germanium carbide (GeC) (#160) was studied in r2SCAN meta-GGA, where its volume equals 11.9 A^3/atom.
Within r2SCAN meta-GGA, Ti5ZnGa3 (#193) is found to have a volume of 15.8 A^3/atom.
Within PET-OMat (a learned potential that was trained on PBE), at its own relaxed structure and not DFT's, Heusler Cu2MnIn is found to have a volume of 14.8 A^3/atom. When it is measured, the volume is 15.02 Å³/atom (diffraction).
La5Pd2Ge5 (#12) was studied in r2SCAN meta-GGA, where its volume equals 25.4 A^3/atom.
La5O4(SeO3)2Cl3 (C2/m) was studied in r2SCAN meta-GGA, where its volume equals 18.5 A^3/atom.
V4C2SbS (#187) was studied in r2SCAN meta-GGA, where its volume equals 12.4 A^3/atom.
Within r2SCAN meta-GGA, germanium (Ge) (#63) is found to have a volume of 19.3 A^3/atom. When Ge (Fd-3m) is measured, the volume is 22.63 Å³/atom (diffraction).
PtAl7 (#69) was studied in EAM (force field), where its volume equals 15.7 A^3/atom.
La4Pd3Au (Pmm2) was studied in r2SCAN meta-GGA, where its volume equals 26.2 A^3/atom.
Within DFT (PBEsol), NbCuNi6 (#65) is found to have a volume of 11.3 A^3/atom.
Ir4ZnAl3 (Im-3m) was studied in r2SCAN meta-GGA, where its volume equals 13.4 A^3/atom.
Within r2SCAN+rVV10, Cu3SF (#38) is found to have a volume of 16.3 A^3/atom.